First-principles data

When Mg4Ag2Ga5 (P2/m) is calculated with r²SCAN, the energy above the convex hull is 47 meV/atom, the cohesive energy Ec is 2.55 eV per atom, the density of states at the Fermi energy is 0.32 per eV per atom, the unenhanced Sommerfeld coefficient γ is 8.1 mJ/(mol K²) and the D_calc is 5.49 g/cc.

When Sr2Re6S11 (R-3c) is calculated with r²SCAN, the 50 K vibrational entropy is 55 J/(mol K), the 100 K vibrational entropy is 156 J/(mol K), the 200 K vibrational entropy is 361 J/(mol K), the 298 K vibrational entropy is 519 J/(mol K), the 600 K vibrational entropy is 828 J/(mol K) and the 1000 K vibrational entropy is 1066 J/(mol K).

When LaScRh (P4/nmm) is calculated with r²SCAN, the energy above the convex hull is 53 meV/atom, the cohesive energy Ec is 5.13 eV per atom, the density of states at the Fermi energy is 1.14 per eV per atom, the unenhanced Sommerfeld coefficient γ is 8.07 mJ/(mol K²) and the D_calc is 6.63 g/cc.

When EuGa2Si2O8 (P-3) is calculated with r²SCAN, the isochoric molar heat capacity at 50 K is 47 J/(mol K), the isochoric molar heat capacity at 100 K is 103 J/(mol K), the isochoric molar heat capacity at 200 K is 177 J/(mol K), the isochoric molar heat capacity at 298 K is 224 J/(mol K), the isochoric molar heat capacity at 600 K is 286 J/(mol K) and the isochoric molar heat capacity at 1000 K is 309 J/(mol K).

We ran PBEsol+DMFT on CrAl4 (I4/m) and found that its Sommerfeld coefficient γ is 13.585 mJ/(mol K²).

When CsCeCoS3 (Cmcm) is calculated with r2SCAN+rVV10, the energy above the convex hull is 0.0 meV/atom, the cohesive energy Ec is 4.82 eV per atom, the density of states at the Fermi energy is 0.36 per eV per atom, the unenhanced Sommerfeld coefficient γ is 5.10 mJ/(mol K²) and the D_calc is 4.36 g/cc.

We ran r²SCAN on Sc2CoZnC (P4/mmm) and found that its energy above the convex hull is 51 meV/atom, its cohesive energy Ec is 4.81 eV per atom, its density of states at the Fermi energy is 0.47 per eV per atom, its unenhanced Sommerfeld coefficient γ is 5.55 mJ/(mol K²) and its D_calc is 4.99 g/cc.

We ran r²SCAN on Ta2MoMn (Fm-3m) and found that its energy above the convex hull is 60 meV/atom, its cohesive energy Ec is 6.30 eV per atom, its density of states at the Fermi energy is 0.40 per eV per atom, its unenhanced Sommerfeld coefficient γ is 3.76 mJ/(mol K²), its D_calc is 13.73 g/cc and its formation enthalpy with spin-orbit coupling is -0.115 eV per atom.

When amorphous Fe75B18Co7 is calculated with r²SCAN (remark: a learned potential made the glass), the phonon entropy Sph (T = 300 K) is 3.05 k_B per atom and the ZPVE is 47.1 meV/atom.

We ran a learned potential, harmonic, at constant volume, without any electrons' part, on a structure that the potential relaxed and DFT didn't on Dy2VO5 (Pnma) and found that its harmonic heat capacity at 298 K by a learned potential is 154.4 J/(mol K).

Measurements on Bi2O2Se (I4/mmm) find a standard entropy of 180 J/(mol K) (at 298 K, from decomposition pressures). We ran r²SCAN on Bi2O2Se (I4/mmm) (at 2.5 GPa) and found that its entropy at 298.15 K is 166.95 J/(mol K).

We ran r2SCAN+rVV10, quasi-harmonic to first order, at constant pressure, with the electrons' part, if any on La2InTe (Cmcm) and found that its heat capacity at constant pressure at 300 K (r2SCAN) is 101.2 J/(mol K).

When Zr2CuBi3 (P-4m2) is calculated with r²SCAN, the energy above the convex hull is 96 meV/atom, the cohesive energy Ec is 3.93 eV per atom, the density of states at the Fermi energy is 0.63 per eV per atom, the unenhanced Sommerfeld coefficient γ is 8.94 mJ/(mol K²), the D_calc is 10.09 g/cc and the formation enthalpy with spin-orbit coupling is -0.214 eV per atom.

We ran r²SCAN on CuAl with Ga on 2 of 10 Al sites and found that its (V_compound − V_elements)/V_elements is -2.08 %, its formation enthalpy is -0.211 eV/atom and its E(compound) − E(competing phases) is 0.0013 eV/atom.

We ran r²SCAN on Ti2Nb2C3 (C2/m) and found that its energy above the convex hull is 11 meV/atom, its cohesive energy Ec is 7.25 eV per atom, its density of states at the Fermi energy is 0.32 per eV per atom, its unenhanced Sommerfeld coefficient γ is 5.25 mJ/(mol K²) and its D_calc is 6.25 g/cc.

When In8As (I4/mmm) is calculated with r²SCAN, the cohesive energy Ec is 2.41 eV per atom, the density of states at the Fermi energy is 0.45 per eV per atom, the unenhanced Sommerfeld coefficient γ is 9.45 mJ/(mol K²) and the D_calc is 7.09 g/cc.